1. Pt2NaSe3 (#166): LDA m_h* (harmonic average over directions) 0.511 m_e
2. Hf2LaNaO6 (#123): PBEsol (remark: doubtful) m_h* (harmonic average over directions) 1.591 m_e
3. Bi3AlO6 (R3), at 9 GPa: mBJ (remark: doubtful) m_h* (harmonic average over directions) 1.311 m_e
4. Ag2SrSe2 (#164): PBEsol m_h* (harmonic average over directions) 0.167 m_e, polycrystalline shear modulus in the Voigt-Reuss-Hill approximation 17.18 GPa, aggregate Young's modulus Y (VRH) 46.82 GPa, elastic stiffness coefficient c11 91.87 GPa, elastic stiffness coefficient c12 42.81 GPa
5. NaGeP (#186): PBEsol m_h* (harmonic average over directions) 0.434 m_e
6. double perovskite WNiSr2O6 (#87), uniaxial strain ∥ [001]: -2%: mBJ m_h* (harmonic average over directions) 0.738 m_e, largest on-site spin moment 1.796 μ_B [lab value: unstrained WNiSr2O6 (tetragonal B-site ordered double perovskite, I4/m): ordered moment = 1.9 μB (for Ni, 1.5 K, neutron powder diffraction)]
7. FeCaRbCsH6 (#156): optB88-vdW (remark: doubtful) m_h* (harmonic average over directions) 6.824 m_e
8. C18H12P4 (#2), at a pressure of 2 GPa: rev-vdW-DF2 m_h* (harmonic average over directions) 0.762 m_e
9. Al4InP3As2 (#160): r2SCAN m_h* (harmonic average over directions) 0.354 m_e
10. Ba4Si3GeO12 (#1): PBEsol m_h* (harmonic average over directions) 3.662 m_e, polycrystalline shear modulus in the Voigt-Reuss-Hill approximation 29.00 GPa, aggregate Young's modulus Y (VRH) 74.71 GPa, ω_max(Γ) of the simulation cell 993.6 cm-1, energy relative to the composition-weighted average of BaSiO3 and BaGeO3 in their P212121 forms 2.144 meV/atom, ν_H 0.288
11. Mo2WSe6 (#187), -3% (0001) biaxial strain: rev-vdW-DF2 m_h* (harmonic average over directions) 0.763 m_e, energy relative to the unstrained structure 27.11 meV/atom, mean in-plane stress (negative in compression) -7.075 GPa
12. TiZrHfS6 (#149): optB88-vdW m_h* (harmonic average over directions) 0.630 m_e
13. Al6Se5S (#156): rev-vdW-DF2 m_h* (harmonic average over directions) 0.427 m_e
14. Al2MgSe2S2 (#81), 2/2 superlattice: PBEsol (remark: doubtful) m_h* (harmonic average over directions) 1.312 m_e
15. Al3Ga2Sb3As2 (#44): PBEsol m_h* (harmonic average over directions) 0.257 m_e, polycrystalline shear modulus in the Voigt-Reuss-Hill approximation 33.66 GPa, aggregate Young's modulus Y (VRH) 84.91 GPa, ν_H 0.261, empirical Vickers hardness estimate 5.082 GPa
16. Mg4CsSb3 (#123): LDA m_h* (harmonic average over directions) 0.344 m_e
17. LaCsSe2 (#164): r2SCAN m_h* (harmonic average over directions) 0.712 m_e
18. FeN3O3Br (#186): r2SCAN+D3(BJ) (remark: doubtful) m_h* (harmonic average over directions) 4.083 m_e
19. MoLaN3 (#11): PBEsol (remark: doubtful) m_h* (harmonic average over directions) 1.402 m_e
20. C7H6As2 (#4): MS0 (remark: doubtful) m_h* (harmonic average over directions) 8.017 m_e
21. ScLuSi2O7 (#5): r2SCAN m_h* (harmonic average over directions) 3.094 m_e
22. InAgGeTe2S2 (#5): PBEsol+D3 m_h* (harmonic average over directions) 0.194 m_e, energy relative to the composition-weighted average of AgInGeS4 and AgInGeTe4 in their I-4 forms 6.327 meV/atom
23. YbKBr3 (#221), +1.5% (111) biaxial strain: r2SCAN+SOC (remark: 4f levels left out) m_h* (harmonic average over directions) 1.462 m_e
24. Be2CdZn2Se5 (R3m): r2SCAN+SOC m_h* (harmonic average over directions) 0.464 m_e
25. In2MgSiO6 (#148): MGGAC m_h* (harmonic average over directions) 1.994 m_e
26. ThNa2Br6 (#162): rVV10 m_h* (harmonic average over directions) 1.071 m_e, polycrystalline shear modulus in the Voigt-Reuss-Hill approximation 6.39 GPa, aggregate Young's modulus Y (VRH) 16.56 GPa, elastic stiffness coefficient c11 26.61 GPa, elastic stiffness coefficient c12 9.72 GPa
27. IrAsTe (#29): TASK m_h* (harmonic average over directions) 0.323 m_e
28. NaLiSc2S4 (P3m1), 2 + 2 superlattice: AM05 m_h* (harmonic average over directions) 0.514 m_e
29. KNaCdS2 (I-4m2): PBEsol m_h* (harmonic average over directions) 0.636 m_e, elastic stiffness coefficient c11 56.37 GPa, elastic stiffness coefficient c12 12.13 GPa, elastic stiffness coefficient c13 10.12 GPa, elastic stiffness coefficient c33 38.26 GPa
30. TlLi2AsS4 (#121): SCAN (remark: doubtful) m_h* (harmonic average over directions) 0.546 m_e
31. K6OSeS (#164), 2/2 superlattice: PBEsol m_h* (harmonic average over directions) 1.500 m_e, polycrystalline shear modulus in the Voigt-Reuss-Hill approximation 12.77 GPa, aggregate Young's modulus Y (VRH) 31.92 GPa, elastic stiffness coefficient c11 37.43 GPa, elastic stiffness coefficient c12 8.85 GPa, elastic stiffness coefficient c13 15.71 GPa
32. Ca2Cu2ZnO2S2 (I4/mmm): HLE17 (remark: doubtful) m_h* (harmonic average over directions) 1.086 m_e